According to PBEsol ΔSCF, scaled to measurement, Al1 N1 O6 Si2 Sr2 (P-421m) has an estimated energy of Ce³⁺'s lowest 4f-5d absorption of 3.74 eV.